Computed values

crystal  space group  case  method  remark  result  expt.
As1 La1 Y1  #139  -  r2SCAN+rVV10  -  magnetic moment per atom 0.16 Bohr magnetons per atom  -
Rb2TlFeF6  P21/c  -  r2SCAN+U  -  antiferromagnetic transition temperature 4.3 K; mean-field ordering temperature 7.4 K; Weiss temperature θW -12 K; magnon energy bandwidth 0.98 meV  -
B2 Ca1 Fe1 Ru1  #119  -  DFT (r2SCAN)  -  abs(CQ) for B 1.49 MHz; highest zero-field quadrupole resonance frequency of the B nuclei 0.752 MHz  -
Fr2HF  I41/amd  -  r2SCAN+rVV10  -  hole eff. mass (ab plane) 0.57 m0; hole mass parallel to the c-axis 18 m0  -
film of NbSe2(0001) (P63/mmc) on TlF3(010) (Pnma)  -  -  r2SCAN+rVV10  this method failed a lab check: work of separation  work of interfacial separation 0.412 J m-2  -
La1 Ru1 Sn1  #62  -  DFT (r2SCAN)  -  mean atomic volume 23.2 Å3/atom  -
Ac1 F12 K2 Zn3  #166  -  DFT (r2SCAN)  -  on-site magnetic moment m_Zn 0.12 Bohr magnetons  -
Ca3AsN(110) (Pnma) deposited on RuSb2(010) (Pnnm)  -  -  r2SCAN+rVV10 with HSE06 band edges  -  valence band offset of Ca3AsN with respect to RuSb2 0.404 eV; conduction band offset of Ca3AsN with respect to RuSb2 1.51 eV  -
carbon dioxide (CO2)  #136  pressure: 2 GPa  DFT (LDA)  -  mean atomic volume 11.0 Å3/atom  CO2 (Pa-3) at ambient pressure: volume = 14.82 Å³/atom (150 K, diffraction)
MgZnO2  R-3m  +5.4% shear strain between [0001] and [11-20]  rigid-ion Morse (force field)  -  strain energy 8.755 meV/atom; stress in shear 5.613 GPa  -
Co2 In4 Sn1 Zr4  #10  -  DFT (r2SCAN)  -  Zr 4d orbital occupancy per atom 3.2; occupied Zr 4d band center relative to the Fermi level -2.10 eV; Co 3d orbital occupancy per atom 7.8; occupied Co 3d band center relative to the Fermi level -2.20 eV; In 5s orbital occupancy per atom 1.1; occupied In 5s band center relative to the Fermi level -6.05 eV  -
Ag1 H1 N2 O6  #15  -  r2SCAN+rVV10 shifted to the HSE06 gap  -  index of refraction at 589 nm along a principal axis tilted 20° from a 1.60; refractive index at 589 nm for light polarized along b 1.80; RI at 589 nm (67° from the c axis) 1.95  -
Nb1 P2 Si2 Ti1  #99  -  DFT (r2SCAN)  -  volume-normalized absorption cross section of a small nanosphere in water (400–700 nm) 6.8 μm²/μm³; volume-normalized absorption cross section of a small nanosphere in water (700–1350 nm) 4.8 μm²/μm³  -
Na2UF6  P321  -  r2SCAN+U  -  theoretical Eg 1.81 eV  -
Ag2 Pt4 S3 Se3  #156  -  DFT (PBEsol)  -  theoretical Eg 0.00 eV  -
Hf1 Sn2  #63  (001)-plane biaxial strain: -1.5%  DFT (r2SCAN)  -  lowest optical-branch frequency at the BZ center (negative for an imaginary mode) 61.54 cm⁻¹  -
Ge7 Sr5  #189  -  DFT (r2SCAN)  -  theoretical Eg 0.00 eV  -
Br6 K1 Pu1  #148  -  r2SCAN+U  -  formation energy per atom -1.41 eV per atom  -
ZnS0.969O0.031  F-43m  random alloy  hybrid DFT (HSE06)  -  theoretical Eg 3.15 eV  -
alpha-tin  -  -  DFT (PBE)  -  mean atomic volume 36.8 Å3/atom  volume = 34.19 Å³/atom (diffraction)
Bi2 Sr1 Zn1  #62  -  r2SCAN+rVV10  -  reflectance at a wavelength of 450 nm 54 %; reflectance at a wavelength of 550 nm 45 %; reflectance at a wavelength of 633 nm 39 %; reflectance at a wavelength of 650 nm 40 %  -
V2Mn2Co2GeSi  P-4m2  -  r2SCAN + SOC  -  spin magnetization 0.25 T  -
potassium cyanamide (K2CN2)  #12  -  LAK  -  formation energy per atom -0.69 eV per atom  -
Ba2Tl2O5  Ima2  -  MACE-MPA-0 (machine-learned potential)  -  lowest optical-branch frequency at the BZ center (negative for an imaginary mode) 54.70 cm⁻¹  -